Compound, Symmetry, measured, Functional, Average volume per atom [Å³ per atom]
Nd10OSe14, I4_1/acd, "volume 25.10 Å³/atom (293 K, diffraction)", RPBE, 27